DFT-HSE06 gives SrCaAgBi (space group F-43m) a computed band-gap energy of 0.1 eV. DFT-HSE06 gives the (110) surface of BaPdO3 (space group C2/m) (9.7 Å film) a computed band-gap energy of 3.2 eV. DFT-HSE06 gives YPd2Pb2 (space group I4/mmm) a computed band-gap energy of 0.0 eV. DFT-r2SCAN gives SrB2HfO6 (space group R-3c) (on the lattice of BaB2HfO6) a computed band-gap energy of 5.6 eV. HISS gives In4PAs2Sb (space group I-42m) a computed band-gap energy of 0.8 eV. DFT-HSE06 gives C10H9BrO2 (space group P-1) a computed band-gap energy of 2.8 eV. HSEsol gives 1T-ZrTe2 (space group P-3m1) a computed band-gap energy of 0.0 eV. RS-DDH predicts that Cs2KLaCl6 (space group Fm-3m) has a computed band-gap energy of 8.2 eV. DFT-HSE06 gives CaYIrGe2 (space group C2/m) a computed band-gap energy of 0.0 eV. DFT-HSE06 gives NaCuCdS2 (space group P3m1) a computed band-gap energy of 1.2 eV. r²SCAN+rVV10 predicts that LiAl5Sb4Te2 (space group C2) has a computed band-gap energy of 1.5 eV. DFT-HSE06 gives Bi10PdO9Br10 (space group P-4) a computed band-gap energy of 1.4 eV. DFT-HSE06 gives NbON (niobium(V) oxynitride) (space group I41md) a computed band-gap energy of 2.1 eV. In experiments on NbON (P21/c), the optical gap is 2.1 eV (at an unstated temperature, on a film). DFT-HSE06 gives Nd(HCO2)(SO4)·H2O (space group P41) (remark: 4f levels left out) a computed band-gap energy of 6.4 eV. r²SCAN with spin-orbit coupling gives B1 strontium monoxide (at the r²SCAN equilibrium geometry) a computed band-gap energy of 3.8 eV. As measured, it has a band gap of 5.8 eV. DFT (LDA) predicts that ordered HgS0.25Se0.5Te0.25 (space group Pmm2) has a computed band-gap energy of 0.0 eV. r²SCAN+rVV10 predicts that an atomically thin sheet of rhombohedral chromic chloride (layer number N = 1) has a computed band-gap energy of 2.5 eV. When CrCl3 (2D monolayer of edge-sharing CrCl6 octahedra, R-3) is measured, the band gap is 2.68 eV (monolayer, film, 4.3 K, scanning tunnelling spectroscopy). r²SCANh gives Ba7Al2Se9 (space group P312) a computed band-gap energy of 2.3 eV. vdW-DF2 predicts that ordered Cs0.25K0.25Rb0.5MgAs (space group I4mm) has a computed band-gap energy of 0.7 eV. DFT-HSE06 predicts that LiTlY2Cl8 (space group P2/m) has a computed band-gap energy of 4.0 eV. PBEsol+DMFT predicts that CaMgCo4 (space group F-43m) (+1.5% uniaxial strain along [001], other dimensions held) has a computed band-gap energy of 0.0 eV. DFT-HSE06 gives MnZr2Se4 (space group C2/m) a computed band-gap energy of 0.0 eV. DFT-HSE06 gives PbPuRuO6 (space group P-31c) a computed band-gap energy of 1.7 eV. DFT-HSE06 gives Rb3K3CaBr8 (space group R-3m) a computed band-gap energy of 5.7 eV.